Calculated properties

## rock-salt BrRb
PET-OMat, harmonic, on a structure that the potential relaxed and DFT didn't results
remark: without LO-TO splitting
maximum zone-center phonon frequency (no LO-TO splitting): 76 cm⁻¹
observed: BrRb (Fm-3m): highest zone-centre phonon 88 cm⁻¹ (film, far-infrared transmission)

## orthorhombic GeO4Sr2 [Fddd, no. 70]
r²SCAN results
mean Sr on-site force constant: 124 N/m
mean Ge on-site force constant: 577 N/m
mean O on-site force constant: 204 N/m